Computed values

Y$_{2}$CuInS$_{4}$ (Cmcm), positive charge carriers (holes) / HSE06 + SOC / maximum PF/τ at 300 K 4.8 ×10¹⁰ W/(m K² s) / maximum PF/τ at 600 K 13 ×10¹⁰ W/(m K² s) / maximum PF/τ at 900 K 22 ×10¹⁰ W/(m K² s)
SrFePuO$_{6}$ (P$\bar{3}$1c) / HSE06 / calculated band gap 2.75 eV
Al$_{2}$InGa$_{5}$As$_{7}$Sb (Pm), [001] axis strained uniaxially by -0.5% / r²SCAN / cell parameter a 7.090 angstrom / cell parameter along the b axis 4.090 angstrom / c lattice constant 13.54 angstrom / density ρ 4.997 g/cc / mean distance to the closest neighbouring atom 2.475 angstrom / shortest Ga nearest-neighbour distance 2.430 angstrom
SrWO$_{4}$ (P4/nbm) / r²SCAN / highest longitudinal-optic (LO) polar mode frequency 900 cm-1
HfMn$_{3}$Rh$_{4}$ (Im$\bar{3}$m) / r²SCAN / cell volume per atom 14.8 Å^3/atom
CaMg$_{2}$Bi$_{2}$ (P$\bar{3}$m1) / DSH / calculated E$_{g}$ (direct) 1.032 eV
Cu$_{2}$TiAl (Fm$\bar{3}$m) / r²SCAN / cell volume per atom 13.4 Å^3/atom [experiment: volume = 13.66 Å³/atom (diffraction)]
RbSmO$_{2}$ (R$\bar{3}$m), positive charge carriers (holes) / r2SCAN + SOC / absolute Seebeck coefficient S(T = 600 K) at doping level N = 1e+18 cm⁻³ 876 μV K⁻¹ / absolute Seebeck coefficient S(T = 600 K) at doping level N = 1e+19 cm⁻³ 678 μV K⁻¹ / absolute Seebeck coefficient S(T = 600 K) at doping level N = 1e+20 cm⁻³ 480 μV K⁻¹ / absolute Seebeck coefficient S(T = 600 K) at doping level N = 1e+21 cm⁻³ 284 μV K⁻¹